Calculated properties

When PtO2 (P-3m1) is measured, the density is 10.2 g/cm³. With r²SCAN+rVV10, we obtain for α-PtO2 in P-3m1, no. 164 a density of 11.10 g/cm³, an energy above competing phases of 69 meV/atom and a cohesive energy of 4.54 eV/atom.

Calculations on K3SbSe4 in R3c, no. 161 with GGA-PBE yield a density of 3.38 g/cm³, an energy above competing phases of -9 meV/atom and a cohesive energy of 2.84 eV/atom.

With AM05, we obtain for CdSe in Fm-3m, no. 225 (remark: doubtful: it includes the strain energy of another functional's geometry) an energy relative to the wurtzite structure of 128.9 meV/atom.

With r²SCAN, we obtain for Cu6VO8Br in Fm-3m a magnetic moment of 0.25 μB/atom.

With r²SCAN, we obtain for BaB2C4 in Amm2, no. 38 a formation energy of -0.29 eV/atom.

Calculations on Tl5InTe4 in P4/nbm, no. 125 with r²SCAN+rVV10 yield a density of 6.97 g/cm³ and a cohesive energy of 2.71 eV/atom.

Calculations on Li2Ca2O3 in R-3m with r²SCAN yield a volume of 11.4 Å³/atom.

With DFT-LDA, we obtain for Ga2AlN3 in Imm2, no. 44 an electron effective mass of 0.24 m_e.

With r²SCAN, we obtain for Os2SiB in Pnma, no. 62 a magnetic moment of 0.00 μB/atom.

With r²SCAN+rVV10, we obtain for TlHgBr3 in Pnma, no. 62 a magnetic moment of 0.00 μB/atom.

Calculations on Ba3Pb5S8 in Pmm2, no. 25 with r²SCAN+rVV10 yield a density of 6.15 g/cm³, an energy above competing phases of 9 meV/atom and a cohesive energy of 4.25 eV/atom.

Calculations on Cs2GeBr2F4 in I4/mmm, no. 139 with r²SCAN+rVV10 yield a magnetic moment of 0.00 μB/atom.

Calculations on K2AuSb in Cmcm, no. 63 with r²SCAN yield a density of 4.85 g/cm³, an energy above competing phases of -42 meV/atom and a cohesive energy of 2.54 eV/atom.

With r²SCAN, we obtain for B3AsSe3S3 in Pa-3, no. 205 a magnetic moment of 0.00 μB/atom.

With r²SCAN+rVV10, we obtain for Cs2Pb2O3 in R-3m, no. 166 a volume of 26.4 Å³/atom.

Calculations on NaGa2AlF6 in Fm-3m, no. 225 with r²SCAN yield a computed band gap of 4.34 eV.

Calculations on Cd2HgSeTe2 in I-4m2 with PET-OMAD-S (machine-learned potential) yield a formation energy of -0.34 eV/atom.

As measured, unstrained Na2Se (Fm-3m) has a volume of 26.31 Å³/atom (diffraction). Calculations on antifluorite Na2Se (biaxial ε∥ = +2%, (110) plane) with GGA-PBEsol yield a volume of 26.7 Å³/atom.

With PBEsol on HSE06 bands + spin-orbit coupling, we obtain for NaYSe2 in R-3m, no. 166 (biaxial ε∥ = -0.8%, (0001) plane) an electron mobility at 300 K (mean over directions) of 39.53 cm²/(V s), an electron mobility at 300 K (in the strained plane, on average) of 43.32 cm²/(V s), an electron mobility at 300 K (normal to the strained plane) of 31.97 cm²/(V s), a hole mobility at 300 K (mean over directions) of 35.78 cm²/(V s), a hole mobility at 300 K (in the strained plane, on average) of 48.32 cm²/(V s) and a hole mobility at 300 K (normal to the strained plane) of 10.71 cm²/(V s).

With PET-OMAD-S (machine-learned potential), we obtain for NaTlO2 in R-3m, no. 166 (at 1.5 gigapascals) a volume of 13.3 Å³/atom.

With rSCAN, we obtain for Al2TeSe in P-6m2, no. 187 an electron effective mass of 0.56 m_e.

With DD-RSH-CAM with spin-orbit coupling, we obtain for Cs2AgBiF6 in Fm-3m, no. 225 a computed excess of the least direct gap over the band gap by DD-RSH-CAM of 0.55 eV.

Calculations on rock salt ScS in Fm-3m, no. 225 (at 4 gigapascals) with GGA-PBEsol (remark: without LO-TO splitting) yield a highest zone-center phonon of 348 cm-1.

In the lab, unstrained ZnO (zinc blende, F-43m) shows a band gap of 3.27 eV. With HSE06@PBE, we obtain for zinc blende ZnO (+1.2% [110] uniaxial strain) a computed smallest direct gap of 2.424 eV.

With r²SCAN+rVV10, we obtain for HfSnS3 in R-3, no. 148 a hole mass in the heaviest direction of 0.52 mₑ, a holes' distance to the next band at their edge of 1.28 eV, an electrons' least distance to the next band, among the states near their edge of 0.15 eV, a holes' least distance to the next band, among the states near their edge of 1.08 eV and a mean hole mass within the layers of 0.48 mₑ.

Calculations on Na4Al3Si3O12Br in P-43n, no. 218 with r²SCAN yield a magnetic moment of 0.00 μB/atom.

Calculations on ZnInAlS4 in I-4 with an optimally tuned hybrid (PBE-based) yield a tuned share of exact exchange at short range of 31.7 % and a spread of the Wannier function that it's tuned on of 1.95 Å².

Experiment gives KCoO2 (P4/nmm) a volume of 14.36 Å³/atom (diffraction). Calculations on KCoO2 in P4/nmm, no. 129 with HSE yield a volume of 14.4 Å³/atom.

Calculations on Ba4BeHgAs4 in C2/m, no. 12 with r²SCAN+rVV10 yield a density of 5.13 g/cm³, an energy above competing phases of 71 meV/atom and a cohesive energy of 3.61 eV/atom.

With r²SCAN+SOC, we obtain for TiTaNb2N4 in P4mm, no. 99 a computed band gap of 0.00 eV.

In experiments on unstrained Sn (Fd-3m), the volume is 34.19 Å³/atom (diffraction). With GGA-PBEsol, we obtain for α-Sn (-2% [111] uniaxial strain) a volume of 34.6 Å³/atom.

Calculations on K2BaW2O8 in R-3m, no. 166 with r²SCAN yield a density of 5.24 g/cm³, an energy above competing phases of 1 meV/atom and a cohesive energy of 5.87 eV/atom.